## Ni₂ZnSi in P4/mmm, no. 123
r2SCAN results
permittivity at 633 nm (ε1): -3.2
permittivity at 633 nm (ε2): 8.9

## LaCr(PO₄)₂ in P-3, no. 147
r²SCAN + SOC results
magnetic anisotropy constant: -0.057 MJ/m³
magnetic anisotropy energy: -0.051 meV per magnetic atom
spin magnetisation: 0.24 T

## CsErZnSe₃ in Cmcm, no. 63
r²SCAN+rVV10 with HSE06 band edges results
p type limit above valence band: -0.41 eV
n type limit below conduction band: 0.65 eV

## ZnGaAlS₄ in I-4, no. 82, absolute temperature 600 K
r2SCAN results
lattice thermal conductivity: 6.0 W/(m K)
isotopically pure lattice thermal conductivity: 6.1 W/(m K)
lattice thermal conductivity in 100 nm grains: 3.3 W/(m K)
lattice thermal diffusivity: 3.1 mm²/s
isochoric heat capacity: 1.91 MJ/(m³ K)
heat capacity weighted anharmonic linewidth percent of frequency: 2.0

## Rb₂CeCuCl₈ in P-1, no. 2
r²SCAN+rVV10 results
energy above hull: 61 meV/atom
cohesive energy: 3.64 eV/atom
density: 3.02 g/cm³

## C15 HfNi₂ in Fd-3m, no. 227
r2SCAN results
calculated band gap: 0.0 eV

## GeSb₂Te₄ in Pbam, no. 55
r²SCAN+rVV10 results
rms displacement at 298 K (Ge, a): 0.138 Å
rms displacement at 298 K (Ge, b): 0.148 Å
rms displacement at 298 K (Ge, c): 0.138 Å
rms displacement at 298 K (Sb, a): 0.161 Å
rms displacement at 298 K (Sb, b): 0.169 Å
rms displacement at 298 K (Sb, c): 0.142 Å

## RaCaOsO₆ in P312, no. 149
r2SCAN results
mean electron effective mass: 1.60 m_e

## Sr₂FeTeO₆ in P-1, no. 2
r²SCAN+U results
elastic constant (C45): 1.8 GPa
elastic constant (C46): -8.9 GPa
elastic constant (C56): 5.9 GPa

## Zn₂InCrS₅ in P3m1, no. 156
r²SCAN+rVV10 results
density: 4.16 g/cm³
energy above competing phases: 131 meV/atom
cohesive energy: 3.62 eV/atom

## Na₆MnS₄ in P6₃mc, no. 186
r²SCAN and HSE06 results
largest shear thickness coupling k2: 4.0 %
largest clamped film e31f: 0.28 C/m²
largest harvesting figure: 1.1 GPa

## Cd4ZnS4Se in R3m, (11-20) surface, 8.2 Å film
sX-LDA results
surface ionization energy: 6.7 eV

## La₂HfO₅ in Pnma, no. 62
HSE06 results
volume: 15 Å³/atom

## Ag2HgGeSe2S2 in C2, As on Se's site
r²SCAN+rVV10, against HSE06's band edges results
defect's deepest level, from the nearer band edge: 0.27 eV
defect's donor level, below the conduction-band bottom: 0.88 eV
defect's acceptor level, above the valence-band top: 0.81 eV
defect's classical barrier to capture: 0.37 eV
peak energy of the acceptor's emission: 0.58 eV

## MgSe₂O₅ in Pbcn, no. 60
r2SCAN results
rms displacement along one axis at 298 K (Mg): 0.086 Å
rms displacement along one axis at 298 K (Se): 0.083 Å
rms displacement along one axis at 298 K (O): 0.106 Å

## ML SnSe₂ on an In(101) electrode
r²SCAN+rVV10 results
unrelaxed work of separation: 0.860 J/m²
spacing: 2.51 Å
work function of the contact: 3.98 eV
change of vacuum level on adding the sheet: 1.07 eV

## C₁₂H₁₅ClN₄O₈ in P-1, no. 2
r²SCAN+rVV10 results
electrons per atom (filled shells, C 2p): 2.7
band centre from the valence band top (filled shells, C 2p): -5.21 eV
electrons per atom (filled shells, H 1s): 0.7
band centre from the valence band top (filled shells, H 1s): -5.51 eV
electrons per atom (filled shells, O 2p): 4.4
band centre from the valence band top (filled shells, O 2p): -3.33 eV

## Zr₆InBi in Amm2, no. 38
r2SCAN results
volume: 23 Å³/atom

## Ta₃B₄ in Immm, no. 71
PET-OMat-S (machine-learned potential) results
remark: without LO-TO splitting
highest zone-center phonon frequency: 775 cm-1

## RbCaAlS3 in Cmcm
r²SCAN+rVV10 shifted to the HSE06 gap results
refractive index at long wavelengths: 1.98
electronic permittivity: 3.90
refractive index at 589 nm: 2.03
birefringence at long wavelengths: 0.045
birefringence at 589 nm: 0.052
Abbe number: 23

## ScZr₂Al₆ in P6/mmm, no. 191
PET-OMat-S (machine-learned potential) results
remark: without LO-TO splitting
highest zone-center phonon frequency: 404 cm-1

## Tl4SrPbTi2S8 in P2
r²SCAN+rVV10 results
density: 5.75 g/cm³
energy above competing phases: 37 meV/atom
cohesive energy: 4.17 eV/atom

## GaAl7O12 in R-3, N on O's site, site 18f at 0.0 0.16 0.25
r²SCAN with HSE06 band edges results
emission width at 300 K (electron capture at charge 0): 0.80 eV

## SrCaZnBi₂ in Cmc2₁, no. 36, neutral vacancy on the Zn sublattice (V_Zn), μ_Zn at the Zn-rich limit
r²SCAN+rVV10 results
unrelaxed formation energy: 0.98 eV
change of net moment: 0.0 μB

## BaLa₂ZnO₅ in I4/mcm, no. 140
HSEsol results
calculated widest gap near the Fermi level: 4.577 eV
calculated gap between filled and empty levels: 4.577 eV
expt.: optical gap 4.7 eV (roughly, from a Tauc plot for an indirect gap, at an unstated temperature, by diffuse reflectance, on a powder)

## ordered Hf₀.₈₇₅Ti₀.₁₂₅O₂ in P1, no. 1, F incorporated on the O sublattice (F_O), crystallographic site 1a located at 0.35, 0.71, 0.39
r²SCAN with HSE06 band edges results
remark: further charges may be stable
unpaired electrons (charge +1): 0.00
unpaired electrons (charge 0): 1

## HgCd3O4 in Pmn21, electrons
r²SCAN + SOC results
remark: The undoped crystal's own electrons and holes change the coefficient by 10 μV/K or more up to 10¹⁹ per cm³ at 300 K, up to 10¹⁹ at 600 K and up to 10¹⁹ at 900 K, and the second set's often at heavier doping and lower temperature too. Those values hang on the gap, and on giving electrons and holes the same relaxation time. r2SCAN usually makes a gap too narrow. HSE06 gives these bands a gap of 0.56 eV
Seebeck coefficient at 300 K (doping 1e+18 per cm³): -87 μV/K
Seebeck coefficient at 300 K (doping 1e+19 per cm³): -89 μV/K
Seebeck coefficient at 300 K (doping 1e+20 per cm³): -30 μV/K

## KPrO₂ in R-3m, no. 166, n-type carriers
r²SCAN + SOC results
Seebeck coefficient at 300 K (doping 1e+18 per cm³): -552 μV/K
Seebeck coefficient at 300 K (doping 1e+19 per cm³): -355 μV/K
Seebeck coefficient at 300 K (doping 1e+20 per cm³): -169 μV/K
Seebeck coefficient at 300 K (doping 1e+21 per cm³): -47 μV/K

## Hf₆CuAl₂ in P-62m, no. 189
r2SCAN results
remark: metallic, and in good metals electrons carry most of the heat
bulk over shear modulus: 1.71
longitudinal sound speed: 4.47 km/s
transverse sound speed: 2.56 km/s
mean sound speed: 2.85 km/s
Debye temperature: 314 K
minimum lattice thermal conductivity: 0.73 W/(m K)

## Tl₂ZrI₄Br₂ in C2/m, no. 12
r²SCAN + SOC results
valence spin splitting: 0.00 meV
valence spin splitting coefficient α: 0.00 eV Å
conduction spin splitting: 0.00 meV
conduction spin splitting coefficient α: 0.00 eV Å

## Rb2CaCl2I2 in I4/mmm, +2% biaxial strain in the (001) plane, other dimensions held
r2SCAN results
lowest optical phonon at the zone centre (negative if imaginary): 32.14 cm⁻¹
mean electronic relative permittivity: 2.724
long-wavelength refractive index (mean over directions): 1.650
birefringence (extraordinary less ordinary index): 0.037

## VMoIrSi in F-43m, no. 216
r2SCAN results
wavelength (dip in reflectance): 470 nm
reflectance (dip in reflectance): 59 %